Calculated properties

crystal; space group; case; method; result; measured
manganese metagermanate(010) slab; C2/c, #15; 2 O termination above Mn, from the bulk band edges; r2SCAN+U; surface electron affinity (EA) 4.04 eV; -
ordered VSe₁.₅S₀.₅; Pm, #6; -; r2SCAN+rVV10; "E_exf 23.1 meV/Å^2; energy per atom required to isolate a layer from the bulk 77 meV per atom; monolayer density of states at the Fermi level 0.21 per eV per atom; energy overlap between the valence and conduction bands of a single layer 0.57 eV; electrostatic potential step across the monolayer 0.19 eV"; -
molybdenum(III) bromide; P6₃/mcm, #193; -; r2SCAN+U+rVV10; computed band gap Eg 3.14 eV; -
C₃H₄AgN₃; Pna2₁, #33; electron carriers; HSE06 + spin-orbit coupling; "peak thermoelectric power factor per relaxation time at 300 K 17 ×10¹⁰ W/(m K² s); peak thermoelectric power factor per relaxation time at 600 K 31 ×10¹⁰ W/(m K² s); peak thermoelectric power factor per relaxation time at 900 K 36 ×10¹⁰ W/(m K² s)"; -
iron(III) oxyfluoride; Pnma, #62; -; r2SCAN+U; "E_hull 19 meV per atom; ρ 4.18 g cm⁻³"; FeOF (rutile, P42/mnm): density 4.53 g/cm³ (directly observed density)
ordered LaTe₀.₂₅S₀.₇₅; P6₃/mmc, #194; -; r2SCAN+rVV10; "VLT (10 nm film) 78 %; energy width ΔE of the hyperbolic window 0.00 eV; average interband ε₂ between 800 and 2500 nm 28"; -
B1 Ce1 Co4; P6/mmm, #191; -; DFT (r2SCAN); "ρ × λ (worst axis) 19.4 ×10⁻¹⁶ Ω m²; charge-current spin polarization Pj 57 %"; -
alpha-germanium(II) telluride; R3m, #160; Sb_Te defect, growth conditions giving the lowest defect formation energy; r2SCAN+rVV10 with HSE06 band edges; "formation energy E_f of the defect with charge 0 for a Fermi level at the top of the valence band 0.79 eV; formation energy E_f of the defect with charge -1 for a Fermi level at the top of the valence band 0.79 eV"; -
Ca₂MgV₂O₈·2H₂O; P-1, #2; -; DFT (r2SCAN); average volume per atom 10.5 Å^3/atom; -
Ga1 Mn1 Nb1 O6; P4₂nm, #102; temperature: 300 K; r2SCAN+U; "100 × F_cubic/F_harmonic at classical thermal displacements 14; four-phonon share of heat-carrying phonon scattering in per cent 6; off-diagonal contribution to lattice thermal conductivity in percent 8"; -
BaAg2SiSe3S; P1; -; r2SCAN+rVV10; "shear modulus μ 17.7 GPa; Young's modulus 46.8 GPa; Poisson ratio 0.32; ρ 5.40 g cm⁻³; K 40.8 GPa; universal anisotropy index A^U 0.70"; -
Pt2 Ta1; Immm, #71; at 6 gigapascals; r2SCAN+SOC; average volume per atom 15.4 Å^3/atom; Pt2 Ta1 (Cmcm) at ambient pressure: volume 15.90 Å³/atom (diffraction)
NaCuF3; P21/c; -; hybrid DFT (HSE06); "high-frequency dielectric constant ε∞ 2.22; refractive index 1.49; Δn 0.029; sub-bandgap reflectance 0.039; high-frequency polarizability α∞ 4.02 Å³ per formula unit"; -
ordered Ga₁.₅Al₀.₅O₃; R-3, #148; Mg_Al defect; r2SCAN with HSE06 band edges; "unpaired electron number in the q = +1 state 0.00; unpaired electron number in the q = 0 state 1; unpaired electron number in the q = -1 state 0.00"; -
celsian-type BaAl₂Ge₂O₈; -; -; DFT (r2SCAN); "E_hull 8 meV per atom; cohesive energy of the solid 5.74 eV per atom; ρ 3.89 g cm⁻³"; -
Gd6 Ir1 O12; R-3, #148; -; DFT (r2SCAN); "phonon MFP at 50% of cumulative κL at 300 K from the Boltzmann transport equation with r2SCAN 50.1 nm; τ_4ph⁻¹/τ_tot⁻¹ for heat-carrying modes (r2SCAN-BTE, T = 300 K) 7.9 %"; -
Hg1 K6 S4; P6₃mc, #186; -; DD-RSH-CAM with spin-orbit coupling; computed energy by which the lowest direct gap exceeds the band gap with the DD-RSH-CAM functional 0.00 eV; -
Mn1 Pt2; I4₁/amd, #141; -; MACE-MPA-0 (machine-learned potential); average volume per atom 15.3 Å^3/atom; -
As2 Eu1 I1 O4; P4/mmm, #123; -; DFT (r2SCAN); enthalpy of formation -1.60 eV per atom; -
Hf2Ni2Ga; P4/mbm; -; DFT (r2SCAN); ρ × λ (worst axis) 29.0 ×10⁻¹⁶ Ω m²; -
GaAlF6; R-3; (11-20) surface, ending in half a plane of F over half a plane of F and F, from the bulk band edges; hybrid DFT (HSE06); surface ionization potential 13.74 eV; -
stannite-type Cu₂CdSiTe₄; -; -; HSEsol; computed band gap Eg 1.32 eV; -
Ba1 Cu4 N2; P-1, #2; treated as non-magnetic; DFT (r2SCAN); average volume per atom 15.2 Å^3/atom; -
Cu4 In1 Ti3; P4/mmm, #123; -; DFT (r2SCAN); "real dielectric function ε1(633 nm) -0.99; absorptive part ε2 of the complex permittivity for 633 nm light 16"; -
Nb3 Ni1 Ru2; Cmmm, #65; -; DFT (r2SCAN); "number of electrons in occupied 4d states per Nb atom 4.1; occupied Nb 4d band centre relative to EF -2.99 eV; number of electrons in occupied 3d states per Ni atom 8.8; occupied Ni 3d band centre relative to EF -2.48 eV; number of electrons in occupied 4d states per Ru atom 7.3; occupied Ru 4d band centre relative to EF -3.29 eV"; -
Ba3 Ge1 In1; Fmmm, #69; -; DFT (r2SCAN); "number of electrons in occupied 4s states per Ge atom 1.8; occupied Ge 4s band centre relative to EF -7.32 eV; number of electrons in occupied 4p states per Ge atom 4.1; occupied Ge 4p band centre relative to EF -1.07 eV"; -
rhombohedral graphite (C); R-3m; -0.75% uniaxial strain along [11-20]; vdW-DF2; average volume per atom 9.3 Å^3/atom; unstrained C (R-3m): volume 8.74 Å³/atom (diffraction)
Sc8Si3Te4S; R-3m; -; DFT (r2SCAN); "minimum Sc–Si interatomic distance 2.68 Å; minimum Sc–S interatomic distance 2.72 Å; minimum Sc–Te interatomic distance 2.96 Å"; -
Nb1 Rh2 Sb2 Y1; Pmn2₁, #31; p-type transport; HSE06 + spin-orbit coupling; "thermoelectric power (TEP) at 600 K with doping of 1e+18 per cubic centimetre 592 μV/K; thermoelectric power (TEP) at 600 K with doping of 1e+19 per cubic centimetre 394 μV/K; thermoelectric power (TEP) at 600 K with doping of 1e+20 per cubic centimetre 208 μV/K; thermoelectric power (TEP) at 600 K with doping of 1e+21 per cubic centimetre 99 μV/K"; -
Y2Au2Sn; P42/mnm; -; DFT (r2SCAN); "shear modulus μ 36 GPa; Young's modulus 96 GPa"; -
Ca8NiCu2; C2/m; -; r2SCAN+rVV10; "N_3d(EF) of Ca in states/(eV·Ca atom) 0.56; N_3d(EF) of Ni in states/(eV·Ni atom) 0.16; N_3d(EF) of Cu in states/(eV·Cu atom) 0.049"; -
ordered Mg₀.₅Cd₀.₅Te; Cm, #8; v_Te defect, at (0.31, 0, 0.44) on Wyckoff site 2a, growth optimized to form this defect; r2SCAN+rVV10 with HSE06 band edges; "formation energy E_f of the defect with charge +2 for a Fermi level at the top of the valence band -0.07 eV; formation energy E_f of the defect with charge +1 for a Fermi level at the top of the valence band 1.45 eV; formation energy E_f of the defect with charge 0 for a Fermi level at the top of the valence band 2.18 eV; formation energy E_f of the defect with charge -1 for a Fermi level at the top of the valence band 4.06 eV; formation energy E_f of the defect with charge -2 for a Fermi level at the top of the valence band 6.04 eV; formation energy E_f of the defect with charge -3 for a Fermi level at the top of the valence band 9.17 eV"; -